Q: What does DFT-r2SCAN give for CaMg₂Sb₂ (P-3m1)?
A: The ion-clamped dielectric constant is 8.89, the wavenumber of the lowest optical phonon at the Γ point is 80 cm-1, the highest optical phonon frequency for q → 0 including the nonanalytic term is 262 cm-1 and the average frequency of the IR-active modes is 164 cm-1.

Task: estimate the DFT-PBEsol result for zincblende indium(III) phosphide (F-43m) (ε_[111] = +2%, uniaxial).
Answer: bulk modulus K 64 GPa
Measurements on unstrained InP (F-43m) find a bulk modulus of 71 GPa (from measured elastic constants).

Q: What does DFT-PBEsol give for cubic cadmium selenide (F-43m) (-0.8% equibiaxial strain in (001))?
A: The bulk modulus K is 53 GPa.
In the lab, unstrained CdSe (P63mc) shows a bulk modulus of 53.2 GPa (ultrasonics).

Task: estimate the DFT-PBEsol result for rock-salt RbI (Fm-3m).
Answer: volume per atom 48.6 Å3/atom
In the lab, RbI (Fm-3m) shows a volume of 49.21 Å³/atom (diffraction).